C8H40N4O16P4 in P21/c, monoclinic by r²SCAN+rVV10 -> energy separation between the two highest valence bands 0.00 eV
calcium europium phosphide Ca2EuP2 in P-3m1, trigonal by DFT-HSE06 -> calculated energy band gap 1.25 eV
ordered Mg0.75Hg0.25Te in R3m, rhombohedral by DFT-r2SCAN -> ε_elec from r2SCAN 6.43
potassium beryllium chloride KBeCl3 in C2/m, monoclinic by r²SCAN+rVV10 -> stiffness coefficient c11 27.4 GPa, stiffness coefficient c12 11.6 GPa, stiffness coefficient c13 13.2 GPa, stiffness coefficient c22 44.0 GPa, stiffness coefficient c23 15.3 GPa, stiffness coefficient c33 29.4 GPa
tetragonal LaCuOS (001) grown on cubic ScPtSb (100) by r²SCAN+rVV10 with HSE06 band edges -> Ev(LaCuOS) - Ev(ScPtSb) -1.23 eV, Ec(LaCuOS) - Ec(ScPtSb) 0.85 eV
calcium indium phosphide Ca3InP3 in Pnma, orthorhombic, O dopant on a P site (O_P), Wyckoff 4c, x = 0.1, y = 0.25, z = 0.89, in the chemical potential limit that most favors the defect by r²SCAN with HSE06 band edges (remark: further charges may be stable) -> energy of formation for net charge +1 with the electron chemical potential at the VBM 1.06 eV, energy of formation for net charge 0 with the electron chemical potential at the VBM 1.81 eV, energy of formation for net charge -1 with the electron chemical potential at the VBM 2.39 eV
CsCl-type PdLu by r²SCAN+D3 -> mean atomic volume 19.6 Å3/atom [experimental value: volume = 20.04 Å³/atom (diffraction)]
MgLa2HfO6 in R-3 by TM -> CBM effective mass 1.97 m_0
Hf2AlC in R-3m by DFT-r2SCAN -> mean atomic volume 16.5 Å3/atom
orthorhombic LaRh (010)/hexagonal BN (0001) interface by r²SCAN+rVV10 -> minimum atom–atom distance between film and substrate 3.24 Å, interface dipole 0.87 eV
lanthanum copper selenide LaCuSe2 in P21/c, monoclinic, interstitial Cu (Cu_i) by DFT-HSE06 -> E(0/+1) - E_VBM 1.71 eV, E_CBM - E(0/+1) 0.02 eV
LiS8 in P-1, at 6 GPa by rVV10 -> minimum optical phonon frequency ω_min at the Γ point (imaginary modes negative) 67.33 1/cm
barium gallium oxide BaGa4O7 in Pmn21, orthorhombic by DFT-r2SCAN -> stiffness coefficient c11 81.9 GPa, stiffness coefficient c12 27.9 GPa, stiffness coefficient c13 19.7 GPa, stiffness coefficient c22 81.5 GPa, stiffness coefficient c23 21.6 GPa, stiffness coefficient c33 74.4 GPa
hafnium nickel germanide Hf2NiGe2 in C2/m, monoclinic by DFT-r2SCAN -> calculated energy band gap 0.00 eV
Tl2SbI5 in C2/m, monoclinic by r²SCAN+rVV10 -> principal component of the electric field gradient at the thallium site 5.15 ×10²¹ V/m², ηQ(Tl) 0.11, principal component of the electric field gradient at the antimony site 5.27 ×10²¹ V/m², ηQ(Sb) 0.11, magnitude of CQ(Sb) 69.2 MHz, highest-frequency Sb NQR line 20.7 MHz
barium gold gallium antimonide Ba2Au4Ga3Sb in P-4m2, tetragonal by DFT-r2SCAN -> ρλ along the worst axis 50.1 ×10⁻¹⁶ Ω m²
cesium gallium sulfide Cs3GaS3 in C2/m, monoclinic by r²SCAN+rVV10 -> first-order pressure coefficient of the electronic gap 190 meV/GPa, calculated dE_g/d ln V -3.36 eV, calculated derivative of the smallest direct gap with respect to ln V -3.36 eV, bulk modulus B 17.7 GPa
cobalt(II) orthoborate (Co3(BO3)2) in Pnnm, orthorhombic, at 600 kelvin by r²SCAN+U -> a-axis lattice thermal conductivity of a single 100 nm grain 3.1 W/(m·K), grain-interior phonon thermal conductivity parallel to b at 100 nm grain size 3.0 W/(m·K), lattice thermal conductivity κL of an individual 100 nm crystallite along the c axis 2.6 W/(m·K)
intermetallic Ca8Cu2Au in Cm, monoclinic by DFT-r2SCAN -> mean atoms-in-molecules (AIM) charge on Ca 1.04 e, mean atoms-in-molecules (AIM) charge on Cu -2.75 e, mean atoms-in-molecules (AIM) charge on Au -2.86 e
Rb2PaP2O8 in P-3, trigonal by DFT-r2SCAN -> net magnetization 0.08 Bohr magnetons per atom
zinc monoselenide (ZnSe), Li–N defect pair (Li_Zn–N_Se) by DFT-HSE06 (remark: the host may rearrange around Li_Zn–N_Se(+1)) -> pair binding energy (> 0 is attractive) for Fermi energy at the valence band edge 0.71 eV
titanium platinum carbide Ti3PtC in Imma, orthorhombic by DFT-r2SCAN -> shear elastic modulus 101 GPa, elastic modulus (E) 258 GPa, transverse contraction ratio 0.28, theoretical density 8.21 g/cm^3, bulk modulus B 193 GPa, universal anisotropy index A^U 0.16
platinous bromide (PtBr2) in Pa-3, cubic by DFT-HSE06 -> calculated energy band gap 0.00 eV
manganese rhodium iridium oxide MnRh2IrO8 in Cmmm, orthorhombic by r²SCAN+U -> O 2p PDOS per atom integrated over occupied states 4.8, barycentre of the filled part of the O 2p band referenced to the Fermi energy -4.71 eV